First-principles data

PBEsol, harmonic predicts that AcTe2Tl (R-3m) has an upper bound over lower bound of the lowest phononic bandgap from DFT-PBEsol (taken as 1 without a gap) of 1.11, an E_ZPE from PBEsol phonons of 13.2 meV atom⁻¹, a phonon entropy at 298 K calculated with the PBEsol functional of 216.8 J/(mol K) and a constant-volume heat capacity at 298 K (PBEsol, harmonic approximation) of 98.8 J/(mol K). a learned potential, harmonic, on a structure that the potential relaxed and DFT didn't predicts that NaZnF3 (R3) has an upper-to-lower edge frequency ratio of the lowest phonon band gap (machine-learning potential, 1 if no gap) of 1.09, a MLIP zero-point energy E_ZPE of 44.2 meV atom⁻¹ and a vibrational entropy at 298 K from a machine-learning potential of 137.0 J/(mol K). PBEsol, harmonic predicts that Gd2NpO6 (Immm) has a phonon entropy at 298 K calculated with the PBEsol functional of 197.1 J/(mol K), a lowest cell-doubling zone-boundary phonon frequency from PBEsol (imaginary frequencies given as negative) of 67 1/cm, a PBEsol maximum zone-center phonon frequency without the nonanalytic term of 618 1/cm, an average phonon frequency (PBEsol) of 307 1/cm, an E_ZPE from PBEsol phonons of 57.2 meV atom⁻¹ and an upper bound over lower bound of the lowest phononic bandgap from DFT-PBEsol (taken as 1 without a gap) of 1. DFT-LDA predicts that ClNa has an average linear CTE at 300 K of 32.11 ×10⁻⁶ K⁻¹, a Grüneisen parameter at 300 K of 1.614, a Cp (300 K) of 49.64 J/(mol K) and an entropy at 298.15 K of 67.96 J/(mol K). In the lab, it shows a linear thermal expansion coefficient of 40.4 10⁻⁶/K (293 K), a Grüneisen parameter of 1.46 (298.15 K, thermodynamic), a heat capacity of 50.5 J/(mol K) (halite, 300 K) and a standard entropy of 72.13 J/(mol K) (halite, 298 K). PET-MAD, harmonic, on a structure that the potential relaxed and DFT didn't gives Au3La3Sb4 (I-43d) an upper-to-lower edge frequency ratio of the lowest phonon band gap (machine-learning potential, 1 if no gap) of 1.13, a MLIP zero-point energy E_ZPE of 16.8 meV atom⁻¹ and a vibrational entropy at 298 K from a machine-learning potential of 479 J/(mol K). GGA-PBEsol gives fluorite-type ScH2 (Fm-3m) a softest optical mode frequency at q = 0 (negative if unstable) of 1024 1/cm, an average linear CTE at 300 K of 6.086 ×10⁻⁶ K⁻¹, a Grüneisen parameter at 300 K of 0.991, a Cp (300 K) of 30.39 J/(mol K) and an entropy at 298.15 K of 28.083 J/(mol K). GGA-PBE predicts that rock-salt PbSe (Fm-3m) (at 2 GPa) has an average linear CTE at 300 K of 16.99 ×10⁻⁶ K⁻¹, a Grüneisen parameter at 300 K of 2.004, a Cp (300 K) of 50.62 J/(mol K) and an entropy at 298.15 K of 100.34 J/(mol K). As measured, PbSe (Fm-3m) at ambient pressure has a linear thermal expansion coefficient of 19 10⁻⁶/K (298 K) and a Grüneisen parameter of 2 (powder, 298 K, thermodynamic). As measured, PbSe (NaCl type, Fm-3m) at ambient pressure has a standard entropy of 24.5 cal/(mol K) (298 K). As measured, PbSe (cubic, Fm-3m) at ambient pressure has a heat capacity of 50.2 J/(mol K) (298 K). GGA-PBEsol predicts that Se2TlY (R-3m) has an entropy at 298.15 K of 180.40 J/(mol K). r2SCAN, harmonic gives HMgRh (P4/mmm) an edge wavenumber ratio ν_high/ν_low for the first gap in the r2SCAN lattice vibration spectrum (1 in the absence of a gap) of 1.32, a zero-point vibrational energy (ZPVE) from the r2SCAN meta-GGA of 84.0 meV atom⁻¹ and an entropy of lattice vibrations at 298 K at the r2SCAN level of 65.1 J/(mol K). GGA-PBEsol gives Ta (Im-3m) an average linear CTE at 300 K of 6.713 ×10⁻⁶ K⁻¹, a Grüneisen parameter at 300 K of 1.794, a Cp (300 K) of 25.42 J/(mol K) and an entropy at 298.15 K of 41.07 J/(mol K). As measured, Ta (Im-3m) has a linear thermal expansion coefficient of 6.48 10⁻⁶/K (bcc, 294 K), a Grüneisen parameter of 1.69, a heat capacity of 25.3 J/(mol K) (273 to 373 K, mean over range) and a standard entropy of 41.5 J/(mol K) (298 K). r2SCAN, harmonic gives orthorhombic BeN2Si (element: Be) an edge wavenumber ratio ν_high/ν_low for the first gap in the r2SCAN lattice vibration spectrum (1 in the absence of a gap) of 1, a zero-point vibrational energy (ZPVE) from the r2SCAN meta-GGA of 117.5 meV atom⁻¹, an entropy of lattice vibrations at 298 K at the r2SCAN level of 28.4 J/(mol K), a mean vibration frequency of beryllium atoms with the r²SCAN meta-GGA of 617 1/cm, a beryllium mean force constant ⟨F⟩ calculated with r2SCAN of 214 N/m and a one-dimensional root-mean-square displacement of beryllium at 0 K from r2SCAN of 0.0574 Å. PBEsol with the coupling to phonons gives AgMo6S8 (R-3) a γ of 29.72 mJ/(mol K²). Experimentally, it has a Sommerfeld coefficient of 41 mJ/(mol K²) (Chevrel phase, single crystal, normal state at 60 kOe, extrapolated to 0 K, thermal relaxation calorimetry). PBEsol, quasi-harmonic to first order, at constant pressure gives oP10-B4Cr a constant-pressure heat capacity at 300 K calculated with PBEsol of 70.5 J/(mol K). PET-OMAD-S (machine-learned potential) predicts that 3R-AlCuO2 has a softest optical mode frequency at q = 0 (negative if unstable) of 142.6 1/cm, an average linear CTE at 300 K of 6.799 ×10⁻⁶ K⁻¹, a linear thermal expansion coefficient perpendicular to the c axis at 300 K of 10.64 ×10⁻⁶ K⁻¹, a linear thermal expansion coefficient parallel to the c axis at 300 K of -0.884 ×10⁻⁶ K⁻¹, a Grüneisen parameter at 300 K of 1.174 and a Cp (300 K) of 71.88 J/(mol K). As measured, AlCuO2 (R-3m) has a linear thermal expansion coefficient of 4.1 10⁻⁶/K (delafossite, along c, 298 to 1273 K) and a linear thermal expansion coefficient of 4.1 10⁻⁶/K (delafossite, along c). PBEsol, quasi-harmonic to first order, at constant pressure, with the electrons' part, if any gives DyInPb2 (P4/mmm) a constant-pressure heat capacity at 300 K calculated with PBEsol of 103.2 J/(mol K). PET-OMAD-S (machine-learned potential) predicts that Lu (P63/mmc) has a softest optical mode frequency at q = 0 (negative if unstable) of 65.85 1/cm, an average linear CTE at 300 K of 9.966 ×10⁻⁶ K⁻¹, a linear thermal expansion coefficient perpendicular to the c axis at 300 K of 8.380 ×10⁻⁶ K⁻¹, a linear thermal expansion coefficient parallel to the c axis at 300 K of 13.14 ×10⁻⁶ K⁻¹, a Grüneisen parameter at 300 K of 0.941 and a Cp (300 K) of 24.80 J/(mol K). As measured, it has a linear thermal expansion coefficient of 9.9 10⁻⁶/K (hcp, 298 K), a linear thermal expansion coefficient of 4.8 10⁻⁶/K (in the basal plane, 295 K, CRC Handbook rare-earth table), a linear thermal expansion coefficient of 20 10⁻⁶/K (along c, 295 K, CRC Handbook rare-earth table), a Grüneisen parameter of 1.15 (hcp) and a heat capacity of 6.4 cal/(mol K) (298.15 K).